First-principles data

AgNi(SO4)2 [P-1]; r2SCAN+U; electron effective mass 12.00 m_e
tetragonal pentamolybdenum trisilicide (110)/cubic indium phosphide (110); r2SCAN+rVV10; shortest interatomic distance across the interface 2.31 Å; interfacial dipole shift -0.0993 eV
C27H18Br2 [C2]; r2SCAN+rVV10; EFG V_zz (Br) 73.3 ×10²¹ V/m²; η of the EFG at Br 0.11; magnitude of e²qQ/h at the Br site 547 MHz; highest Br NQR frequency 274 MHz
LaNiGe [I4_1md]; r2SCAN; DOS within ~0.2 eV of E_F 0.716 states/eV per atom
cubic gallium phosphide (110) deposited on PbFCl-type barium hydride bromide (001); r2SCAN+rVV10 with HSE06 band edges; VBM of GaP relative to BaHBr 0.606 eV; CBM of GaP relative to BaHBr -1.26 eV
BaLaCuO3 [Cmcm]; r2SCAN; average Bader charge of Ba 1.52 e; average Bader charge of La 2.08 e; average Bader charge of Cu 0.43 e; average Bader charge of O -1.34 e
Mn5As4 [Cmc2_1]; r2SCAN; average Bader charge of Mn 0.86 e; average Bader charge of As -1.08 e
Na4FeO3 [Cc]; r2SCAN+U shifted to the HSE06 gap; long-wavelength limit of the optical refractive index n_∞ 1.75; optical permittivity ε_opt 3.06; refractive index n (λ = 589 nm) 1.84; double refraction at long wavelengths 0.072; birefringence at 589 nm 0.084; E_onset (direct absorption, α = 1/μm) 2.63 eV
keutschite (AgCu2AsS4), Cu_Ag, in the growth that favours it most; r2SCAN with HSE06 band edges; formation energy at the VBM for charge state 0 0.20 eV
Ca2Nb3O8 [C2/m], Ta substituting for Nb (site 2 of 2), 1 in 6; PBEsol; DOS within ~0.4 eV of E_F 0.263 states/eV per atom
Ge5Si9C2 [Pm], V_Si[0] (site 8 of 9), 32-atom cell, from the pure elements; HSE06 (remark: doubtful: it includes the strain energy of another functional's geometry); energy of formation 1.81 eV
Ge3AsTe6 [P2_1/m]; r2SCAN+rVV10; elastic tensor component C46 5.6 GPa
Sr2Cu2MgO2Se2 [I4/mmm]; HSE06; single-crystal elastic constant C13 41.37 GPa; single-crystal elastic constant C33 98.51 GPa; single-crystal elastic constant C44 42.78 GPa; Poisson's ratio (Voigt–Reuss–Hill average) 0.236; longitudinal wave velocity of the polycrystalline aggregate 4.985 km s⁻¹; shear sound speed (polycrystalline) 2.931 km s⁻¹
NaSbO3 [Ima2]; r2SCAN; mass per unit volume 3.69 g/cm³; decomposition energy (negative if stable) 357 meV/atom; cohesive energy E_c 3.86 eV per atom; vs expt.: NaSbO3 (R-3): density 4.8 g/cm³ (powder, commercial grade, about 95% pure)
Mg19Sn2In3 [P1], far pair; r2SCAN (remark: doubtful); pair binding energy (negative = bound) -0.105 eV
Ta11Cr [Cmmm], +2.4% biaxial strain in the (001) plane; SCAN+rVV10; theoretical E_g 0.00 eV
GaGeAsS [P3m1]; HSE06 + SOC; Seebeck coefficient S (undoped, DOS scattering, 900 K) 194 uV/K
Cd2Zn5Te7 [R3m]; PBEsol; θ_D from the mean sound velocity 200.2 K
CdAs2 [I4_122]; r2SCAN; constant-volume temperature coefficient of the bandgap at room temperature -0.35 meV/K; zero-point vibrational correction to the bandgap without lattice expansion -28 meV; electron-phonon renormalization of the band gap at room temperature (fixed lattice) -118 meV
amorphous Zr41Hf37Ge22 oxide; r2SCAN+rVV10 (remark: a learned potential made the glass); Cahill-Watson-Pohl minimum thermal conductivity at room temperature 0.97 W/m-K; glass-limit thermal conductivity from Cahill's formula for T ≫ Θ_D 1.1 W/m-K; P-wave velocity V_P 5.11 km s⁻¹; transverse sound speed c_T 2.73 km s⁻¹
CaCuSb [P6_3/mmc], O_Sb, in the growth that favours it most; r2SCAN with HSE06 band edges; formation energy at the VBM for charge state 0 2.84 eV; formation energy at the VBM for charge state -1 2.85 eV; formation energy at the VBM for charge state -2 2.87 eV; formation energy at the VBM for charge state -3 2.93 eV
Ga2AlP3 [I-4m2], +3% biaxial strain in the (001) plane; PBEsol; total energy per atom referenced to zero strain 14.37 meV/atom; average in-plane stress (tensile positive) 3.689 GPa
Hf3S5Se [Cm]; LDA; m_h* (harmonic average over directions) 0.305 m_e
Hf3PdZn2 [P4mm]; r2SCAN; average Bader volume per Hf atom 17.0 Å^3; average Bader volume per Pd atom 20.1 Å^3; average Bader volume per Zn atom 17.8 Å^3
LuTaO4 [Cmc2_1]; PBEsol; lowest optical phonon frequency at Γ (imaginary shown as negative) 62.75 cm⁻¹; ε_∞ (isotropic average) 4.868; direction-averaged n(0) 2.206; vs expt.: LuTaO4 (M'-type fergusonite, P2/a, P2/c): electronic permittivity 4.18 (ceramic, 300 K, infrared reflectivity fit)
K2SrSnCl6 [R3]; DD-r2SCANH; theoretical maximum bandgap in the neighbourhood of the Fermi energy 6.155 eV; theoretical energy separation between the highest filled and lowest empty states 6.155 eV
RbLaCdTe3 [Cmcm]; r2SCAN+rVV10; lattice contribution to the thermal conductivity at room temperature, maximized over direction (Boltzmann equation, r2SCAN functional) 1.38 W/m-K
KPt2S3 [R-3m]; r2SCAN; volume per atom 23.2 Å3/atom; vs expt.: volume 22.63 Å³/atom (diffraction)
amorphous Ge0.2Sb0.12Te0.18Se0.5; r2SCAN with HSE06's shift (remark: a learned potential made the glass); n(1550 nm) 3.055
interface of AlPSb (12.5% Sb) with germanium (substrate: Ge(110)); HSE06 + SOC; VBM of AlP0.875Sb0.125 relative to Ge -1.21 eV; theoretical band gap E_g of AlP0.875Sb0.125 1.68 eV; theoretical band gap E_g of Ge 0.716 eV
H4N2SO2 [Fdd2]; r2SCAN+rVV10; elastic tensor component C44 12.5 GPa; elastic tensor component C55 11.9 GPa; elastic tensor component C66 15.7 GPa
InAl3P2As2 [R3m], +1% biaxial strain in the (0001) plane; PBEsol (remark: without LO-TO splitting); highest-frequency Γ mode without LO–TO splitting 440 cm⁻¹